crystal	symmetry	system	method	remark	result	experiment
hexagonal neptunium trifluoride	P63/mmc	-	r2SCAN meta-GGA	-	Np-projected spin moment magnitude from a calculation with spin-orbit coupling 3.38 μ_B; total spin moment M_spin with spin–orbit coupling (SOC) 3.88 μB per formula unit	-
rhombohedral Sb2Se2S	R-3m	-	HSE06 hybrid DFT	-	computed smallest valence-to-conduction band separation at the same k-point 0.31 eV; computed band gap with SOC 0.18 eV; computed direct gap E_g,dir with spin-orbit coupling included 0.18 eV	Sb2Se2S (alloy, Pnma): band gap = 1.25 eV (nanostructure, optical absorption)
tetragonal SrNiRhAs2	I-4m2	-	r2SCAN meta-GGA	-	absolute value of the nuclear quadrupole coupling constant of nickel 6.77 MHz; highest Ni NQR frequency 3.38 MHz; principal component of the electric field gradient at the rhodium site 2.57 ×10²¹ V/m²; electric field gradient asymmetry η at the rhodium nucleus 0.00; principal component of the electric field gradient at the arsenic site 3.98 ×10²¹ V/m²; electric field gradient asymmetry η at the arsenic nucleus 0.01	-
monoclinic Mg5Sb3	Cm	-	r²SCAN+rVV10	-	hull distance 113 meV per atom; E_coh 2.53 eV atom⁻¹; density 3.67 g/cm^3; formation energy E_f calculated with spin–orbit coupling (SOC) -0.348 eV atom⁻¹	-
trigonal magnesium antimonate	P-31m	-	SevenNet-0 (machine-learned potential)	-	isotropic shear modulus μ (Hill approximation) 59.09 GPa; E_VRH 149.4 GPa; elastic stiffness coefficient c11 247.0 GPa; elastic stiffness coefficient c12 107.4 GPa; elastic stiffness coefficient c13 48.10 GPa; elastic stiffness coefficient c33 126.4 GPa	-
Cs2Cr2USe6	C2/m	-	r²SCAN+rVV10	-	hull distance 19 meV per atom; E_coh 4.09 eV atom⁻¹; density 5.53 g/cm^3; formation energy E_f calculated with spin–orbit coupling (SOC) -1.250 eV atom⁻¹	-
orthorhombic ZrNiGe(1 0 0) slab	Pnma	terminated by a half layer of Zr over a half layer of Zr and Ni	r2SCAN meta-GGA	-	tensile surface stress τ averaged over in-plane directions 1.2 N/m	-
monoclinic Ca3Hf2TaN6	C2/m	-	r2SCAN meta-GGA	-	elastic stiffness C11 381 GPa; elastic stiffness C12 77.6 GPa; elastic stiffness C13 108 GPa; elastic stiffness C22 410 GPa; elastic stiffness C23 99.8 GPa; elastic stiffness C33 366 GPa	-
Rb2TlRuCl6	I4/m	-	r²SCAN+rVV10	-	avg. Bader vol. (Rb) 29.9 Å³; avg. Bader vol. (Tl) 28.5 Å³; avg. Bader vol. (Ru) 13.5 Å³; avg. Bader vol. (Cl) 31.2 Å³	-
orthorhombic SrFeHf2N4	Cmcm	-	r2SCAN meta-GGA	-	minimum iron–nitrogen bond distance d_min 1.91 Å; minimum hafnium–nitrogen bond distance d_min 2.11 Å; minimum strontium–nitrogen bond distance d_min 2.56 Å	-
monoclinic ordered Sn0.1Ge0.7Si0.2	P21	-	HSE06 hybrid DFT	-	computed smallest valence-to-conduction band separation at the same k-point 0.62 eV; computed band gap with SOC 0.52 eV	-
rhombohedral InF3 (01-12) grown on tetragonal AlGaAs2 (100) [zincblende (110)]	-	-	r²SCAN+rVV10	-	interfacial work of separation 1.31 J m⁻²; minimum atom–atom distance between film and substrate 1.74 Å; interface dipole -0.322 eV	-
Hf3ZrO	Cm	-	r2SCAN meta-GGA	-	shear modulus μ 63 GPa; modulus of elasticity 164 GPa	-
monoclinic Sc2Si2O7 (110) grown on thortveitite-type In2Si2O7 (110)	-	-	r²SCAN+rVV10	-	interfacial work of separation 2.43 J m⁻²; minimum atom–atom distance between film and substrate 2.09 Å; interface dipole 0.0221 eV	-
tetragonal InGaP2 (100) [zincblende (110)] grown on monoclinic Ga2O3 (100)	-	-	r²SCAN+rVV10	-	interfacial work of separation 0.568 J m⁻²; minimum atom–atom distance between film and substrate 2.29 Å; interface dipole -0.0989 eV	-
RbKOsCl6	P312	-	r²SCAN+rVV10	-	net spin moment 0.00 μ_B/atom	-
monoclinic AgBi2Se3Cl	P21/m	Se self-interstitial (Se(i)), in the growth that favours it most	r²SCAN+rVV10 with HSE06 band edges	further charges may be stable	E_form (E_F at midgap) 1.62 eV	-
sulfohalite (Na6(SO4)2ClF)	-	-	r2SCAN meta-GGA	-	hull distance 0.0 meV per atom; E_coh 4.17 eV atom⁻¹; density 2.53 g/cm^3	density = 2.5 g/cm³ (sulphohalite)
Sr2Zn2Al	Immm	-	r2SCAN meta-GGA	-	principal component of the electric field gradient at the strontium site 2.14 ×10²¹ V/m²; electric field gradient asymmetry η at the strontium nucleus 0.93; absolute value of the nuclear quadrupole coupling constant of strontium 15.7 MHz; highest Sr NQR frequency 2.43 MHz; principal component of the electric field gradient at the zinc site -3.93 ×10²¹ V/m²; electric field gradient asymmetry η at the zinc nucleus 0.59	-
hexagonal EuGaGe	P63/mmc	-	r2SCAN meta-GGA	-	Re(ε) at 633 nm 10; imaginary part of the dielectric constant at a wavelength of 633 nm 16	-
RuAs3O9	P-1	-	r2SCAN meta-GGA	-	computed smallest valence-to-conduction band separation at the same k-point 0.96 eV	-
C49 ZrSi2 (001) on an orthorhombic Tl2BeF4 (001) substrate	-	-	r²SCAN+rVV10 with HSE06 band edges	this method failed a lab check: a barrier's change between two metals on one substrate	Schottky barrier to the conduction band 1.91 eV; Schottky barrier to the valence band 3.16 eV	-
trigonal Ca3Al3Sn2TaO14	P321	-	DFT (PBEsol)	-	CBM effective mass 0.48 m_0	-
rhombohedral NaUO4	R-3m	-	HSE06 hybrid DFT	-	computed band gap 0.00 eV	-
LaCu3Ge	Cmcm	-	r2SCAN meta-GGA	-	absolute value of the nuclear quadrupole coupling constant of germanium 26.0 MHz; highest Ge NQR frequency 4.09 MHz	-
orthorhombic Ag3Zn5	Cmmm	-	r2SCAN meta-GGA	metallic, and in good metals electrons carry most of the heat	electronic heat conductivity λ_e at 300 K by the Wiedemann–Franz–Lorenz law 120 W/m·K; B/G ratio 4.69; longitudinal elastic wave velocity (v_l) 3.87 km s⁻¹; sound velocity v_T (shear mode) 1.58 km s⁻¹; Debye-averaged speed of sound 1.79 km s⁻¹; Θ_D 215 K; minimum lattice thermal conductivity 0.64 W/m·K	-
SrMgGa4	-	(10-10) thin film, about 12 Å thick (on the ordered crystal's own axes), with In for the outermost Ga	DFT (PBEsol)	-	computed band gap 0.00 eV	-
Y3US6	P21/m	-	HSE06 hybrid DFT	-	computed band gap 0.25 eV	-
alpha-platinum dioxide	P63mc	small hole polaron	r²SCAN+rVV10	no self-trapped carrier was found	self-trapping energy E_ST 0.00 eV	-
orthorhombic ScAlN2 (110) [wurtzite (10-10)] with an orthorhombic Ag2BaSnSe4 (001) overlayer	-	-	r²SCAN+rVV10 with HSE06 band edges	-	valence band offset ΔE_v (positive if lower in ScAlN2) 1.40 eV; conduction band offset ΔE_c (positive if lower in ScAlN2) -1.94 eV	-
YBiSe3	P21/m	-	r²SCAN+rVV10 and r²SCAN	-	Fröhlich coupling constant α for holes 1.88; hole polaron stabilization energy 40 meV	-
orthorhombic Pu3Co	Cmcm	-	r2SCAN meta-GGA	-	imaginary part of the dielectric constant due to interband transitions at 0.5 eV 87; imaginary part of the dielectric constant due to interband transitions at 0.75 eV 72; imaginary part of the dielectric constant due to interband transitions at 1 eV 58; imaginary part of the dielectric constant due to interband transitions at 1.25 eV 45; imaginary part of the dielectric constant due to interband transitions at 1.5 eV 38; imaginary part of the dielectric constant due to interband transitions at 2 eV 27	-